Computed values

Within r2SCAN + spin-orbit coupling, n-type conduction in CuAu-ordered GaAlAs2 (P-4m2) is found to have a thermoelectric power at 900 K and a carrier density of 1e+18 cm⁻³ of -542 μV K⁻¹, a thermoelectric power at 900 K and a carrier density of 1e+19 cm⁻³ of -349 μV K⁻¹, a thermoelectric power at 900 K and a carrier density of 1e+20 cm⁻³ of -191 μV K⁻¹ and a thermoelectric power at 900 K and a carrier density of 1e+21 cm⁻³ of -103 μV K⁻¹.
cubic ScMgAgGa (F-43m) was studied in r²SCAN, where its V/N equals 18.5 A^3/atom.
Within MACE-MPA-0 (machine-learned potential), Sn3Ge8Pb (P3m1) is found to have a V/N of 27.6 A^3/atom.
Within r²SCAN, BaMn3Ge2 (P63/mmc) (remark: metallic, and in good metals electrons carry most of the heat) is found to have a B/G of 1.80, a P-wave velocity VP of 4.17 km/s, a transverse elastic wave velocity vt of 2.36 km/s, a mean acoustic wave velocity of 2.62 km/s, a Debye temperature of 281 K and a κph,min of 0.64 W m⁻¹ K⁻¹.
Within r2SCAN+rVV10, 66Al2O3·34Li2O glass (remark: a learned potential made the glass) is found to have a mass per unit volume of 2.721 g/cm^3, a tensile modulus of 115.662 GPa, an average cation coordination number of 4.130, an average bond distance of 1.848 Å and a formation energy E_f of -3.010 eV per atom.
hexagonal Y10In3As3 (P-62m) was studied in r²SCAN, where its unscreened plasma frequency equals 1.20 eV, its root mean square (RMS) electron velocity on the Fermi surface equals 2.11 ×10⁵ m/s, its interconnect figure of merit ρλ equals 81.0 ×10⁻¹⁶ Ω m², its ħω_p,min equals 1.05 eV, its largest principal plasma frequency equals 1.27 eV and its ρλ along the most favorable axis equals 78.9 ×10⁻¹⁶ Ω m².
hexagonal aluminum nitride (11-20) with a rhombohedral calcium carbonate (10-14) overlayer was studied in r2SCAN+rVV10, where its W_sep equals 1.30 J/m², its closest atomic contact across the interface equals 1.49 Å and its dipole-induced potential shift at the interface equals -0.684 eV.
In the lab, BaTiO3 (Amm2) shows a volume of 12.87 Å³/atom (diffraction). BaTiO3 (Amm2) was studied in GGA-PBEsol, where its V/N equals 12.7 A^3/atom.